compound  space group  case  lab value  method  result
LiNO₃  R3̄c  -  heat capacity 83.3 J/(mol K) (298 K)  PET-OMAD-S (machine-learned potential)  lowest optical phonon at the zone centre (negative if imaginary) 132.8 cm⁻¹; mean linear thermal expansion coefficient at 300 K 36.84 10⁻⁶/K; thermal expansion coefficient across the c axis at 300 K 31.59 10⁻⁶/K; thermal expansion coefficient along the c axis at 300 K 47.35 10⁻⁶/K; mean Grüneisen parameter at 300 K 1.676; heat capacity at constant pressure at 300 K 83.55 J/(mol K)
CuAu-type In₀.₅Ga₀.₅As  -  -  -  PET-OMAD-S (machine-learned potential)  lowest optical phonon at the zone centre (negative if imaginary) 53.43 cm⁻¹; mean linear thermal expansion coefficient at 300 K 5.224 10⁻⁶/K; mean Grüneisen parameter at 300 K 0.586; heat capacity at constant pressure at 300 K 47.38 J/(mol K); entropy at 298.15 K 74.30 J/(mol K)
KLiSe  P4/nmm  -  -  DFT-PBEsol  lowest optical phonon at the zone centre (negative if imaginary) 91.33 cm⁻¹; mean linear thermal expansion coefficient at 300 K 27.97 10⁻⁶/K; thermal expansion coefficient across the c axis at 300 K 29.21 10⁻⁶/K; thermal expansion coefficient along the c axis at 300 K 25.50 10⁻⁶/K; mean Grüneisen parameter at 300 K 1.364; heat capacity at constant pressure at 300 K 71.70 J/(mol K)
wurtzite AlAs  -  -  AlAs (F-43m): linear thermal expansion coefficient 5.2 10⁻⁶/K (300 K), Grüneisen parameter 0.66 (high-temperature value, thermal expansion), heat capacity 45.8 J/(mol K) (298.15 K); AlAs (sphalerite, F-43m): linear thermal expansion coefficient 5.2 10⁻⁶/K (300 to 1100 K, mean, from lattice parameter data)  DFT-PBEsol  lowest optical phonon at the zone centre (negative if imaginary) 67.14 cm⁻¹; mean linear thermal expansion coefficient at 300 K 3.542 10⁻⁶/K; thermal expansion coefficient across the c axis at 300 K 3.598 10⁻⁶/K; thermal expansion coefficient along the c axis at 300 K 3.429 10⁻⁶/K; mean Grüneisen parameter at 300 K 0.479; heat capacity at constant pressure at 300 K 44.24 J/(mol K)
CuAlTe2  I-42d  -  linear thermal expansion coefficient 9.13 10⁻⁶/K (chalcopyrite, powder, 298 K, average over directions, (2a+c)/3, X-ray diffraction)  DFT-PBEsol  lowest optical phonon at the zone centre (negative if imaginary) 55.87 cm⁻¹; mean linear thermal expansion coefficient at 300 K 6.704 10⁻⁶/K; mean Grüneisen parameter at 300 K 0.810; heat capacity at constant pressure at 300 K 94.20 J/(mol K); entropy at 298.15 K 150.48 J/(mol K)
In2PSb  R3m  -  -  PET-OMAD-S (machine-learned potential)  lowest optical phonon at the zone centre (negative if imaginary) 39.94 cm⁻¹; mean linear thermal expansion coefficient at 300 K 7.425 10⁻⁶/K; mean Grüneisen parameter at 300 K 0.843; heat capacity at constant pressure at 300 K 94.76 J/(mol K); entropy at 298.15 K 155.04 J/(mol K)
hexagonal TiB₂  -  -  linear thermal expansion coefficient 8.1 10⁻⁶/K (commercial ceramic), linear thermal expansion coefficient 6.63 10⁻⁶/K (polycrystal, in the basal plane, 298 to 1023 K, high-temperature X-ray diffraction), linear thermal expansion coefficient 8.6 10⁻⁶/K (hexagonal, along c, 298 to 1273 K), heat capacity 42.9 J/(mol K) (polycrystal, 296 K, purity > 98%)  PET-OMAD-S (machine-learned potential)  lowest optical phonon at the zone centre (negative if imaginary) 503.1 cm⁻¹; mean linear thermal expansion coefficient at 300 K 5.774 10⁻⁶/K; thermal expansion coefficient across the c axis at 300 K 2.242 10⁻⁶/K; thermal expansion coefficient along the c axis at 300 K 12.84 10⁻⁶/K; mean Grüneisen parameter at 300 K 1.422; heat capacity at constant pressure at 300 K 44.46 J/(mol K)
AlB2-type NbB₂  P6/mmm  -  linear thermal expansion coefficient 8 10⁻⁶/K, linear thermal expansion coefficient 5.51 10⁻⁶/K (polycrystal, in the basal plane, 298 to 1023 K, high-temperature X-ray diffraction), linear thermal expansion coefficient 9.21 10⁻⁶/K (polycrystal, along c, 298 to 1023 K, high-temperature X-ray diffraction), heat capacity 48 J/(mol K) (hexagonal)  DFT-PBEsol  lowest optical phonon at the zone centre (negative if imaginary) 434.4 cm⁻¹; mean linear thermal expansion coefficient at 300 K 5.593 10⁻⁶/K; thermal expansion coefficient across the c axis at 300 K 3.113 10⁻⁶/K; thermal expansion coefficient along the c axis at 300 K 10.55 10⁻⁶/K; mean Grüneisen parameter at 300 K 1.698; heat capacity at constant pressure at 300 K 49.50 J/(mol K)
In₂GaAlAs₄  P4̄2m  -  -  PET-OMAD-S (machine-learned potential)  lowest optical phonon at the zone centre (negative if imaginary) 42.09 cm⁻¹; mean linear thermal expansion coefficient at 300 K 3.917 10⁻⁶/K; mean Grüneisen parameter at 300 K 0.454; heat capacity at constant pressure at 300 K 187.04 J/(mol K); entropy at 298.15 K 286.56 J/(mol K)
cubic Laves phase SrIr₂  -  -  -  DFT-PBEsol  lowest optical phonon at the zone centre (negative if imaginary) 26.99 cm⁻¹; mean linear thermal expansion coefficient at 300 K 12.90 10⁻⁶/K; mean Grüneisen parameter at 300 K 2.925; heat capacity at constant pressure at 300 K 77.43 J/(mol K); entropy at 298.15 K 130.59 J/(mol K)
Li2AuGa  F-43m  -  -  DFT-PBEsol  lowest optical phonon at the zone centre (negative if imaginary) 133.8 cm⁻¹; mean linear thermal expansion coefficient at 300 K 21.21 10⁻⁶/K; mean Grüneisen parameter at 300 K 1.729; heat capacity at constant pressure at 300 K 92.60 J/(mol K); entropy at 298.15 K 124.48 J/(mol K)
half-Heusler LuNiSb  F4̄3m  -  -  PET-OMAD-S (machine-learned potential)  lowest optical phonon at the zone centre (negative if imaginary) 155.9 cm⁻¹; mean linear thermal expansion coefficient at 300 K 11.26 10⁻⁶/K; mean Grüneisen parameter at 300 K 1.743; heat capacity at constant pressure at 300 K 73.17 J/(mol K); entropy at 298.15 K 112.35 J/(mol K)
InGa₂AlP₄  I4̄2m  -  -  DFT-PBEsol  lowest optical phonon at the zone centre (negative if imaginary) 86.49 cm⁻¹; mean linear thermal expansion coefficient at 300 K 4.013 10⁻⁶/K; mean Grüneisen parameter at 300 K 0.571; heat capacity at constant pressure at 300 K 174.32 J/(mol K); entropy at 298.15 K 214.00 J/(mol K)
niccolite (NiAs)  -  at 4 GPa  NiAs (P63/mmc) at ambient pressure: standard entropy 45.4 J/(mol K) (298.15 K)  DFT-PBEsol  lowest optical phonon at the zone centre (negative if imaginary) 124.3 cm⁻¹; mean linear thermal expansion coefficient at 300 K 10.59 10⁻⁶/K; mean Grüneisen parameter at 300 K 1.896; heat capacity at constant pressure at 300 K 48.22 J/(mol K); entropy at 298.15 K 64.38 J/(mol K)
LiYSe2  R-3m  -  -  DFT-PBEsol  lowest optical phonon at the zone centre (negative if imaginary) 130.2 cm⁻¹; mean linear thermal expansion coefficient at 300 K 20.74 10⁻⁶/K; thermal expansion coefficient across the c axis at 300 K 16.60 10⁻⁶/K; thermal expansion coefficient along the c axis at 300 K 29.03 10⁻⁶/K; mean Grüneisen parameter at 300 K 1.568; heat capacity at constant pressure at 300 K 97.80 J/(mol K)
dolomite-type CdMgC₂O₆  -  -  -  PET-OMAD-S (machine-learned potential)  lowest optical phonon at the zone centre (negative if imaginary) 124.7 cm⁻¹; mean linear thermal expansion coefficient at 300 K 9.703 10⁻⁶/K; mean Grüneisen parameter at 300 K 1.150; heat capacity at constant pressure at 300 K 159.1 J/(mol K); entropy at 298.15 K 164.6 J/(mol K)